Selenium at the chlorine position (SeCl) in actinium chloride (P6$_{3}$/m) was studied in r²SCAN+rVV10 with HSE06 band edges (remark: further charges may be stable), where its unpaired electrons (charge +3) equals 0.00, its unpaired electrons (charge +2) equals 1, its unpaired electrons (charge +1) equals 0.00, its unpaired electrons (charge 0) equals 1 and its unpaired electrons (charge -1) equals 0.00.

Within DFT (r2SCAN), the (101) facet of Au$_{2}$MoO$_{6}$ (P4$_{2}$/mnm) (remark: perhaps lowered by a distortion) is found to have a surface energy of 0.30 J/m².

Within DFT (r2SCAN), Ti$_{4}$PdCu (Cmmm) is found to have a bulk modulus of 142 GPa.

Within r²SCAN+rVV10, the (100) facet of MgCd$_{2}$Se$_{3}$ (Imm2) (terminated by MgCd$_{2}$Se$_{3}$ over MgCd$_{2}$Se$_{3}$, from the bulk band edges) is found to have a surface electron affinity of 4.51 eV.

Hf$_{0.67}$Si$_{0.14}$Ba$_{0.13}$Al$_{0.06}$O$_{x}$ glass was studied in r²SCAN+rVV10 (remark: a learned potential made the glass), where its harmonic heat capacity (500 K) equals 0.361 J/(g K) and its harmonic heat capacity (600 K) equals 0.374 J/(g K).

Within PET-OMat-S (machine-learned potential), V$_{15}$Nb (Cmmm) is found to have a lowest optical phonon at the zone centre (negative if imaginary) of 81.02 cm⁻¹.

Within r²SCAN+rVV10, (C$_{8}$H$_{12}$N$_{2}$)(C$_{2}$H$_{2}$O$_{4}$) (P-1) is found to have a volume of 8.3 Å³ per atom. When it is measured, the volume is 8.88 Å³/atom (100 K, diffraction).

Within r²SCAN with HSE06 band edges, a vacancy (VGe) in 4H-germanium (site 4e at 0 0 0.09) (remark: In silicon so small a cell misses the pairing of the vacancy's bonds, so +1 comes out stable, which it isn't, and in r2SCAN the levels were 0.4 eV off) is found to have a transition level above valence band (0/-1) of 0.02 eV, a transition level below conduction band (0/-1) of 0.55 eV, a transition level above valence band (-1/-2) of 0.09 eV and a transition level below conduction band (-1/-2) of 0.48 eV.

spinel MgSc2Se4 (Fd-3m) was studied in r²SCAN+SOC, where its undoped Seebeck coefficient (900 K) equals -99 μV/K.

Within r²SCAN+rVV10, Te$_{0.62}$Se$_{0.29}$Si$_{0.09}$ glass (remark: a learned potential made the glass) is found to have a density of 5.10 g/cm³.

Within DFT (r2SCAN), RaMg$_{3}$Pb$_{2}$ (C2/m) is found to have a states at the Fermi level of 0.25 per eV per atom.

Within LDA+SOC, YRuPO (P4/nmm) (+1% biaxial strain in the (001) plane, other dimensions held) is found to have a density of states within about 0.2 eV of the Fermi level of 0.307 states/eV per atom.